DFT results

Task: estimate the hybrid DFT (HSE06) result for Zn3Zr2Ge (space group No. 25).
Answer: lowest optical phonon at the zone centre (negative if imaginary) 81.74 cm⁻¹

Q: What does r2SCAN+SOC give for A15 V3Ge?
A: The orbital moments (spins along a, V) is -0.003 μB.

Q: What does Boltzmann equation in r2SCAN+U give for Li2VO2F (space group P-3m1) (temperature: 300) (remark: without scattering by spins)?
A: The mean lattice thermal conductivity at 300 K by the Boltzmann equation in r2SCAN+U is 7.55 W/(m K), the lattice thermal conductivity in r2SCAN+U at 300 K in the worst direction is 3.51 W/(m K) and the ratio of the lattice thermal conductivity in r2SCAN+U at 300 K in the best direction to that in the worst is 2.8.

Q: What does DFT (r2SCAN) give for a neutral O vacancy in Ag2InGaO4 (space group P2/m) (O-rich)?
A: The formation energy is 3.42 eV.

Q: What does hybrid DFT (HSE06) give for the Al 2p3/2 core level of GaAl3As4 (space group P-43m)?
A: The binding energy from the valence band top is 72.68 eV.

Task: estimate the DFT (r2SCAN) result for SnCoSc (space group No. 62).
Answer: largest atomic moment 1.38 μB, magnetisation 0.00 T, size of the spin polarisation at Fermi level 0.00 % and lead of parallel spins over the best other order -61 meV per magnetic atom

Q: What does DFT (r2SCAN) give for LaCrB4 (space group Pbam)?
A: The largest spin moment within a sphere is 1.89 μB and the best other order less best altermagnet is -244 meV per magnetic atom.

Q: What does HSEsol give for huntite-type gadolinium iron borate?
A: The isotropic shear modulus is 60.2 GPa, the isotropic Young's modulus is 164 GPa, the isotropic Poisson's ratio is 0.358, the elastic constant C11 is 356 GPa, the elastic constant C12 is 204 GPa and the elastic constant C13 is 119 GPa.

Q: What does r2SCAN with hybrid band edges give for the GaN–a-Al2Si2O7 interface (remark: a learned potential made the glass; this method failed a lab check: barrier for electrons)?
A: The electron barrier is 3.72 eV.

Task: estimate the DFT-PBEsol result for TaAsS (space group P21/c) (remark: without LO-TO splitting).
Answer: highest zone-center phonon 373 cm-1

Q: What does DFT (r2SCAN) give for MoBaTeO5F2 (space group No. 14)?
A: The mean Bader charge (Ba) is 1.74 e, the mean Bader charge (Mo) is 2.85 e, the mean Bader charge (Te) is 2.49 e, the mean Bader charge (O) is -1.10 e and the mean Bader charge (F) is -0.80 e.

Task: estimate the DFT (r2SCAN) result for In3Ir2Sr4 (space group No. 12).
Answer: shear modulus 20.6 GPa, Young's modulus 52.5 GPa, Poisson ratio 0.28, density 6.71 g/cm³, hydrostatic bulk modulus 37.1 GPa and universal anisotropy index 1.3

Q: What does r2SCAN+rVV10 give for the 121Sb Mössbauer spectrum of C8H9CuF8N4Sb (space group P4/nmm)?
A: The isomer shift against InSb (Sb) is 9.86 mm/s, the quadrupole coupling (Sb) is 0.93 mm/s, the field gradient Vzz (Sb) is -2.13 ×10²¹ V/m² and the field gradient's asymmetry (Sb) is 0.00.

Task: estimate the hybrid DFT (HSE06) result for the complex formed by an In dopant on a Sn site and an In dopant on a Sn site (In_Sn–In_Sn) in romarchite (tin monoxide) (remark: shallow levels aren't counted).
Answer: highest stable charge 0 e and lowest stable charge -2 e

Q: What does DFT (r2SCAN) give for AlBaSi4O3N5 (space group No. 36) (remark: without LO-TO splitting)?
A: The highest zone-center phonon is 1168 cm-1.

Q: What does r2SCAN+rVV10 give for RbPbCuCl6 (space group C2)?
A: The electron density of states mass is 13 m_e, the effective density of conduction states at 300 K is 1.1e+21 per cm³, the distance to the next conduction band of its spin is 0.32 eV, the hole mass is 8.9 m_e, the hole density of states mass is 6.8 m_e and the effective density of valence states at 300 K is 4.4e+20 per cm³.

Task: estimate the r2SCAN+rVV10 result for Cmcm InPO4(010) on P42/mnm MgF2(101).
Answer: work of separation 0.78 J/m², shortest distance across 1.91 Å and interface dipole 0.93 eV

Q: What does r2SCAN+rVV10 give for La6Bi2ON (space group Fm-3m)?
A: The electrons per atom (filled shells, Bi 6p) is 3.5, the band centre from the Fermi level (filled shells, Bi 6p) is -2.97 eV, the electrons per atom (filled shells, O 2p) is 4.7, the band centre from the Fermi level (filled shells, O 2p) is -5.43 eV, the electrons per atom (filled shells, N 2p) is 3.8 and the band centre from the Fermi level (filled shells, N 2p) is -3.36 eV.

Task: estimate the DFT (r2SCAN) result for Pt4NiTa (space group No. 65).
Answer: unscreened plasma energy of free electrons 4.73 eV, least unscreened plasma energy over polarisations 3.31 eV, lowest plasmon 13.59 eV, plasmonic quality −ε1/ε2 at 633 nm 0.16, sunlight absorbed by an opaque piece 37 % and daylight through a 10 nm film 15 %

Task: estimate the DFT (r2SCAN) result for ZnPt6Mg (space group No. 123).
Answer: absorption of a small sphere in water (400 to 700 nm) 14 μm²/μm³ and absorption of a small sphere in water (700 to 1350 nm) 3.7 μm²/μm³

Q: What does r2SCAN+rVV10 give for BaCu2SnSe3S (space group P1)?
A: The field gradient Vzz (Ba) is 5.39 ×10²¹ V/m², the field gradient's asymmetry (Ba) is 0.73, the quadrupole coupling size (Ba) is 30.8 MHz, the highest NQR line (Ba) is 16.7 MHz, the field gradient Vzz (Sn) is 3.31 ×10²¹ V/m² and the field gradient's asymmetry (Sn) is 0.33.

Task: estimate the MACE-MPA-0 (machine-learned potential) result for Al4LuLa3O12 (space group No. 229).
Answer: formation energy -3.41 eV/atom

Task: estimate the rVV10 result for 1T-tin diselenide (space group No. 164) (+2.25% strain applied along the [1-100] axis).
Answer: computed band gap 0.00 eV
When unstrained SnSe2 (1T layered hexagonal (trigonal), P-3m1) is measured, the band gap is 1.21 eV (77.6 K, scanning tunneling spectroscopy).

Q: What does hybrid DFT (HSE06) give for a Ba dopant on a Cs site (Ba_Cs) in ErNaCs2Cl6 (space group No. 225) (remark: further charges may be stable; 4f levels left out)?
A: The transition level above valence band (+1/0) is 6.08 eV and the transition level below conduction band (+1/0) is 0.64 eV.

Q: What does r2SCAN+rVV10 give for MgCaSrAs2 (space group No. 36) (300 K)?
A: The cubic forces at classical thermal displacements percent of harmonic is 17, the four phonon percent of heat carrying phonons scattering is 8 and the tunnelling percent of conductivity is 5.

Task: estimate the DFT (r2SCAN) result for In5Ag3Ba2 (space group No. 115).
Answer: unscreened plasma energy of free electrons 4.24 eV, least unscreened plasma energy over polarisations 2.57 eV, lowest plasmon 9.68 eV, plasmonic quality −ε1/ε2 at 633 nm 0.31, sunlight absorbed by an opaque piece 36 % and daylight through a 10 nm film 26 %

Q: What does Stillinger-Weber (force field) give for Zn2Hg2SeTe3 (space group P3m1) (-1.6% biaxial strain in the (10-10) plane) (remark: without LO-TO splitting)?
A: The highest zone-center phonon is 277 cm-1.

Task: estimate the hybrid DFT (HSE06) result for W5MnSi2 (space group No. 115).
Answer: bulk modulus 295 GPa

Task: estimate the r2SCAN+rVV10 result for LaCaBa2Se4 (space group No. 10).
Answer: formation energy -2.31 eV/atom

Task: estimate the r2SCAN shifted to the HSE06 gap+SOC result for ThTlLiCl6 (space group No. 163).
Answer: onset of direct absorption at 1 per μm 5.45 eV, computed onset above band gap 0.38 eV, onset of direct absorption at 10 per μm 5.72 eV, direct absorption at 589 nm 0.00 per μm and efficiency of an ideal solar cell 0.5 μm thick by direct absorption 0.0 %

Q: What does r2SCAN+rVV10 give for Bi4PtRhBa2 (space group No. 38)?
A: The mean Bader basin volume (Ba) is 28.7 Å³, the mean Bader basin volume (Rh) is 23.4 Å³, the mean Bader basin volume (Pt) is 27.1 Å³ and the mean Bader basin volume (Bi) is 33.0 Å³.

Task: estimate the RPA@r2SCAN result for Ni4HfMg (space group No. 216).
Answer: formation energy -0.37 eV/atom